According to r²SCAN, IrNi$_{3}$Mo$_{6}$N$_{2}$ in No. 4 has a ΔE$_{hull}$ of 1 meV per atom, an atomisation energy per atom of 5.68 eV atom⁻¹, a N(E$_{F}$) of 0.62 per eV per atom, an unrenormalized Sommerfeld coefficient γ$_{0}$ of 17.6 mJ/(mol K²), a crystal density of 10.93 g cm⁻³ and a ΔE$_{f}$ with SOC of -0.308 eV atom⁻¹. At the r²SCAN level, Ru$_{2}$NbZrSi$_{2}$ in No. 6 shows a ΔE$_{hull}$ of 26 meV per atom, an atomisation energy per atom of 6.51 eV atom⁻¹, a N(E$_{F}$) of 0.54 per eV per atom, an unrenormalized Sommerfeld coefficient γ$_{0}$ of 7.68 mJ/(mol K²) and a crystal density of 8.02 g cm⁻³. According to r²SCAN+U+rVV10, MoOI$_{2}$ in No. 12 has a ΔE$_{hull}$ of 163 meV per atom, a N(E$_{F}$) of 0.12 per eV per atom, an unrenormalized Sommerfeld coefficient γ$_{0}$ of 1.16 mJ/(mol K²), a crystal density of 5.63 g cm⁻³ and a ΔE$_{f}$ with SOC of -0.850 eV atom⁻¹. According to r²SCAN, Rh$_{3}$Pr$_{2}$Ge$_{5}$ in No. 72 has a ΔE$_{hull}$ of 0.0 meV per atom, a N(E$_{F}$) of 0.42 per eV per atom, an unrenormalized Sommerfeld coefficient γ$_{0}$ of 9.9 mJ/(mol K²), a crystal density of 8.55 g cm⁻³ and a net moment of the non-4f electrons of 0.00 μB per formula unit. When it is measured, the Sommerfeld coefficient is 162 mJ/(mol K²) (roughly, enhanced by low-lying crystal-field excitations, from the heat capacity, on a polycrystal). At the r²SCAN level, Ga$_{3}$InZn$_{3}$ in No. 194 shows a ΔE$_{hull}$ of 91 meV per atom, an atomisation energy per atom of 2.10 eV atom⁻¹, a N(E$_{F}$) of 0.35 per eV per atom, an unrenormalized Sommerfeld coefficient γ$_{0}$ of 5.81 mJ/(mol K²) and a crystal density of 6.78 g cm⁻³. According to r²SCAN, GaZnAu$_{6}$ in No. 2 has a ΔE$_{hull}$ of 72 meV per atom, an atomisation energy per atom of 3.17 eV atom⁻¹, a N(E$_{F}$) of 0.27 per eV per atom, an unrenormalized Sommerfeld coefficient γ$_{0}$ of 5.04 mJ/(mol K²), a crystal density of 15.32 g cm⁻³ and a ΔE$_{f}$ with SOC of -0.064 eV atom⁻¹. At the r²SCAN level, Ni$_{4}$YbAs$_{2}$ in No. 136 shows a ΔE$_{hull}$ of 1 meV per atom, an atomisation energy per atom of 4.37 eV atom⁻¹, a N(E$_{F}$) of 0.89 per eV per atom, an unrenormalized Sommerfeld coefficient γ$_{0}$ of 14.70 mJ/(mol K²), a crystal density of 9.63 g cm⁻³ and a ΔE$_{f}$ with SOC of -0.611 eV atom⁻¹. Measurements on Ni4YbAs2 (P42/mnm) find a Sommerfeld coefficient of 95.9 mJ/(mol K²) (below 6 K, from the heat capacity, on a single crystal). According to r²SCAN, Sn$_{3}$In in No. 71 has a ΔE$_{hull}$ of 89 meV per atom, an atomisation energy per atom of 2.96 eV atom⁻¹, a N(E$_{F}$) of 0.41 per eV per atom, an unrenormalized Sommerfeld coefficient γ$_{0}$ of 3.92 mJ/(mol K²), a crystal density of 7.19 g cm⁻³ and a ΔE$_{f}$ with SOC of 0.090 eV atom⁻¹. At the r²SCAN level, In$_{5}$Ba$_{5}$O$_{12}$ in No. 2 shows a ΔE$_{hull}$ of 76 meV per atom, an atomisation energy per atom of 4.78 eV atom⁻¹, a N(E$_{F}$) of 0.08 per eV per atom, an unrenormalized Sommerfeld coefficient γ$_{0}$ of 4.0 mJ/(mol K²) and a crystal density of 6.45 g cm⁻³. At the r²SCAN level, NiSc$_{3}$ in No. 62 shows a ΔE$_{hull}$ of 0.0 meV per atom, an atomisation energy per atom of 4.44 eV atom⁻¹, a N(E$_{F}$) of 1.08 per eV per atom, an unrenormalized Sommerfeld coefficient γ$_{0}$ of 10.24 mJ/(mol K²) and a crystal density of 3.92 g cm⁻³. According to r²SCAN, FeB-type HfSi in No. 62 has a ΔE$_{hull}$ of 0.0 meV per atom, an atomisation energy per atom of 6.37 eV atom⁻¹, a N(E$_{F}$) of 0.19 per eV per atom, an unrenormalized Sommerfeld coefficient γ$_{0}$ of 0.90 mJ/(mol K²), a crystal density of 10.14 g cm⁻³ and a ΔE$_{f}$ with SOC of -0.862 eV atom⁻¹. In the lab, HfSi (Pnma) shows a density of 10.27 g/cm³ (FeB type) and a formation enthalpy of -142 kJ/mol (298 K). At the r²SCAN level, Mg$_{6}$CaSr$_{5}$ in No. 71 shows a ΔE$_{hull}$ of 41 meV per atom, an atomisation energy per atom of 1.82 eV atom⁻¹, a N(E$_{F}$) of 0.84 per eV per atom, an unrenormalized Sommerfeld coefficient γ$_{0}$ of 23.9 mJ/(mol K²) and a crystal density of 2.40 g cm⁻³. According to r²SCAN, Nb$_{7}$BaO$_{9}$ in No. 123 has a ΔE$_{hull}$ of 0.0 meV per atom, an atomisation energy per atom of 6.79 eV atom⁻¹, a N(E$_{F}$) of 0.21 per eV per atom, an unrenormalized Sommerfeld coefficient γ$_{0}$ of 8.3 mJ/(mol K²) and a crystal density of 7.04 g cm⁻³. At the r²SCAN level, In$_{2}$Pt$_{3}$PdY$_{2}$ in No. 156 shows a ΔE$_{hull}$ of 0.0 meV per atom, an atomisation energy per atom of 5.31 eV atom⁻¹, a N(E$_{F}$) of 0.57 per eV per atom, an unrenormalized Sommerfeld coefficient γ$_{0}$ of 10.80 mJ/(mol K²), a crystal density of 11.3 g cm⁻³ and a ΔE$_{f}$ with SOC of -1.009 eV atom⁻¹. According to r²SCAN, Ca6AgAu2 in Immm has a ΔE$_{hull}$ of 44 meV per atom, an atomisation energy per atom of 2.94 eV atom⁻¹, a N(E$_{F}$) of 0.71 per eV per atom, an unrenormalized Sommerfeld coefficient γ$_{0}$ of 15.03 mJ/(mol K²), a crystal density of 4.52 g cm⁻³ and a ΔE$_{f}$ with SOC of -0.481 eV atom⁻¹. At the r²SCAN level, Ga$_{4}$Ir$_{3}$RuY$_{2}$ in No. 115 shows a ΔE$_{hull}$ of 44 meV per atom, an atomisation energy per atom of 5.45 eV atom⁻¹, a N(E$_{F}$) of 0.44 per eV per atom, an unrenormalized Sommerfeld coefficient γ$_{0}$ of 10.4 mJ/(mol K²), a crystal density of 10.44 g cm⁻³ and a ΔE$_{f}$ with SOC of -0.709 eV atom⁻¹. At the r²SCAN level, Zn$_{3}$Cu$_{5}$ in No. 65 shows a ΔE$_{hull}$ of 5 meV per atom, an atomisation energy per atom of 3.07 eV atom⁻¹, a N(E$_{F}$) of 0.27 per eV per atom, an unrenormalized Sommerfeld coefficient γ$_{0}$ of 5.04 mJ/(mol K²) and a crystal density of 8.75 g cm⁻³. At the r²SCAN level, Ni$_{2}$CeBaAs$_{2}$ in No. 164 shows a ΔE$_{hull}$ of 24 meV per atom, an atomisation energy per atom of 4.51 eV atom⁻¹, a N(E$_{F}$) of 0.40 per eV per atom, an unrenormalized Sommerfeld coefficient γ$_{0}$ of 5.70 mJ/(mol K²) and a crystal density of 7.08 g cm⁻³. According to r²SCAN, HfZrFeGe2 in C2/m has a ΔE$_{hull}$ of 49 meV per atom, an atomisation energy per atom of 5.53 eV atom⁻¹, a N(E$_{F}$) of 0.41 per eV per atom, an unrenormalized Sommerfeld coefficient γ$_{0}$ of 4.85 mJ/(mol K²), a crystal density of 9.21 g cm⁻³ and a ΔE$_{f}$ with SOC of -0.636 eV atom⁻¹. At the r²SCAN level, Ta14NbAl in Cmmm shows a ΔE$_{hull}$ of 39 meV per atom, an atomisation energy per atom of 7.62 eV atom⁻¹, a N(E$_{F}$) of 1.10 per eV per atom, an unrenormalized Sommerfeld coefficient γ$_{0}$ of 41.4 mJ/(mol K²), a crystal density of 15.4 g cm⁻³ and a ΔE$_{f}$ with SOC of -0.034 eV atom⁻¹. According to r²SCAN, Au$_{3}$Ta in No. 123 has a ΔE$_{hull}$ of 2 meV per atom, an atomisation energy per atom of 4.63 eV atom⁻¹, a N(E$_{F}$) of 0.52 per eV per atom, an unrenormalized Sommerfeld coefficient γ$_{0}$ of 4.88 mJ/(mol K²), a crystal density of 18.37 g cm⁻³ and a ΔE$_{f}$ with SOC of -0.088 eV atom⁻¹. At the r²SCAN level, LuLa$_{2}$S$_{3}$ in No. 164 shows a ΔE$_{hull}$ of 11 meV per atom, an atomisation energy per atom of 5.82 eV atom⁻¹, a N(E$_{F}$) of 0.48 per eV per atom, an unrenormalized Sommerfeld coefficient γ$_{0}$ of 6.78 mJ/(mol K²) and a crystal density of 6.51 g cm⁻³. According to r²SCAN, Al$_{3}$ZnMg$_{3}$Ge$_{2}$ in No. 189 has a ΔE$_{hull}$ of 57 meV per atom, an atomisation energy per atom of 2.92 eV atom⁻¹, a N(E$_{F}$) of 0.23 per eV per atom, an unrenormalized Sommerfeld coefficient γ$_{0}$ of 4.95 mJ/(mol K²) and a crystal density of 3.77 g cm⁻³. At the r²SCAN level, Sn$_{2}$Pd$_{5}$La in No. 71 shows a ΔE$_{hull}$ of 104 meV per atom, an atomisation energy per atom of 4.49 eV atom⁻¹, a N(E$_{F}$) of 0.60 per eV per atom, an unrenormalized Sommerfeld coefficient γ$_{0}$ of 11.28 mJ/(mol K²), a crystal density of 9.52 g cm⁻³ and a ΔE$_{f}$ with SOC of -0.620 eV atom⁻¹. According to r²SCAN, Nb8C2N in C2/m has a ΔE$_{hull}$ of 83 meV per atom, an atomisation energy per atom of 7.02 eV atom⁻¹, a N(E$_{F}$) of 0.50 per eV per atom, an unrenormalized Sommerfeld coefficient γ$_{0}$ of 13.1 mJ/(mol K²) and a crystal density of 7.89 g cm⁻³. According to r²SCAN, Zr9In2Sn in P4/mmm has a ΔE$_{hull}$ of 10 meV per atom, an atomisation energy per atom of 5.27 eV atom⁻¹, a N(E$_{F}$) of 0.64 per eV per atom, an unrenormalized Sommerfeld coefficient γ$_{0}$ of 18.0 mJ/(mol K²), a crystal density of 7.28 g cm⁻³ and a ΔE$_{f}$ with SOC of -0.332 eV atom⁻¹. According to r²SCAN, InAg$_{2}$S$_{3}$ in No. 9 has a ΔE$_{hull}$ of 78 meV per atom, an atomisation energy per atom of 3.17 eV atom⁻¹, a N(E$_{F}$) of 0.57 per eV per atom, an unrenormalized Sommerfeld coefficient γ$_{0}$ of 7.98 mJ/(mol K²) and a crystal density of 4.93 g cm⁻³. At the r²SCAN level, LaRuGa2 in P21/m shows a ΔE$_{hull}$ of 27 meV per atom, an atomisation energy per atom of 4.59 eV atom⁻¹, a N(E$_{F}$) of 0.40 per eV per atom, an unrenormalized Sommerfeld coefficient γ$_{0}$ of 3.72 mJ/(mol K²) and a crystal density of 8.09 g cm⁻³. According to r²SCAN, Ni$_{6}$CoMo in No. 38 has a ΔE$_{hull}$ of 80 meV per atom, an atomisation energy per atom of 4.74 eV atom⁻¹, a N(E$_{F}$) of 0.83 per eV per atom, an unrenormalized Sommerfeld coefficient γ$_{0}$ of 15.76 mJ/(mol K²) and a crystal density of 9.50 g cm⁻³. At the r²SCAN level, RuPd2Pt2 in R-3m shows a ΔE$_{hull}$ of 52 meV per atom, an atomisation energy per atom of 5.15 eV atom⁻¹, a N(E$_{F}$) of 1.45 per eV per atom, an unrenormalized Sommerfeld coefficient γ$_{0}$ of 17.10 mJ/(mol K²), a crystal density of 15.82 g cm⁻³ and a ΔE$_{f}$ with SOC of 0.013 eV atom⁻¹. At the r²SCAN level, Cr4RuPd in F-43m shows a ΔE$_{hull}$ of 307 meV per atom, an atomisation energy per atom of 3.80 eV atom⁻¹, a N(E$_{F}$) of 0.53 per eV per atom, an unrenormalized Sommerfeld coefficient γ$_{0}$ of 7.50 mJ/(mol K²) and a crystal density of 9.37 g cm⁻³. According to r²SCAN, Ru$_{3}$MgSi$_{2}$ in No. 123 has a ΔE$_{hull}$ of 33 meV per atom, an atomisation energy per atom of 5.49 eV atom⁻¹, a N(E$_{F}$) of 0.68 per eV per atom, an unrenormalized Sommerfeld coefficient γ$_{0}$ of 9.60 mJ/(mol K²) and a crystal density of 8.06 g cm⁻³.